DFT results

We ran PBE on trigonal CsVMoCl6 (P3m1, no. 156) and found that its E_form is -1.34 eV atom⁻¹. We ran r2SCAN+rVV10 on LiMg2InTe4 (I-4) and found that its E_form is -0.88 eV atom⁻¹. We ran PBE on monoclinic TiNb2Al9 (C2/m, no. 12) (remark: doubtful: it includes the strain energy of another functional's geometry) and found that its E_form is -0.41 eV atom⁻¹. We ran r2SCAN+rVV10 on orthorhombic Na2Zn3S4 (Ibam, no. 72) and found that its E_form is -1.00 eV atom⁻¹. When tetragonal MgNi2ZnSb2 (I-42d, no. 122) is calculated with r2SCAN, the E_form is -0.34 eV atom⁻¹. We ran r2SCAN on wurtzstannite Cu2CdGeS4 and found that its E_form is -0.52 eV atom⁻¹. We ran r2SCAN+rVV10 on orthorhombic YAgSe2 (P212121, no. 19) and found that its E_form is -1.42 eV atom⁻¹. We ran r2SCAN on rhombohedral InTaF6 (R-3, no. 148) and found that its E_form is -3.11 eV atom⁻¹. When NbCoCuAl (P4mm) is calculated with MACE-MPA-0 (machine-learned potential), the E_form is -0.26 eV atom⁻¹. When orthorhombic ReNiOs (Ama2, no. 40) is calculated with r2SCAN, the E_form is -0.07 eV atom⁻¹. When tetragonal Ca5Sn3 (I4/mcm, no. 140) is calculated with r2SCAN, the E_form is -0.76 eV atom⁻¹. We ran r2SCAN on tetragonal BaZnSi (I41md, no. 109) and found that its E_form is -0.38 eV atom⁻¹. We ran r2SCAN+rVV10 on monoclinic Sn3O4 (P21/c, no. 14) and found that its E_form is -1.65 eV atom⁻¹. When trigonal Th3Se2S4 (P3m1, no. 156) is calculated with r2SCAN+rVV10, the E_form is -2.05 eV atom⁻¹. When orthorhombic LaLuSe3 (Pnma, no. 62) (no spin) is calculated with r2SCAN+rVV10, the E_form is -2.23 eV atom⁻¹. We ran r2SCAN on orthorhombic CuTe (Cmcm, no. 63) and found that its E_form is -0.06 eV atom⁻¹. Measurements on CuTe (Pmmn) find a formation enthalpy of -0.1223 eV/atom (powder, 298 K, emf). When tetragonal CaCuAs (P4/nmm, no. 129) is calculated with r2SCAN, the E_form is -0.85 eV atom⁻¹. We ran r2SCAN on monoclinic AgIrF7 (C2/m, no. 12) and found that its E_form is -1.52 eV atom⁻¹. When trigonal Tl3VO4 (P-3, no. 147) is calculated with r2SCAN+rVV10, the E_form is -1.69 eV atom⁻¹. We ran r2SCAN on trigonal Fe2CoRhIr2 (P-3m1, no. 164) and found that its E_form is -0.09 eV atom⁻¹. We ran r2SCAN+D4 on NH4PBr4 (P-1) and found that its E_form is -0.48 eV atom⁻¹. We ran r2SCAN on tetragonal Sc2Rh3In (P4/mmm, no. 123) and found that its E_form is -0.92 eV atom⁻¹. When tetragonal YNiPtSi2 (P4/nmm, no. 129) is calculated with r2SCAN, the E_form is -1.00 eV atom⁻¹. We ran PET-OMat-S+D3(BJ) (machine-learned potential) on orthorhombic MoSeTe (Pnma, no. 62) and found that its E_form is -0.47 eV atom⁻¹.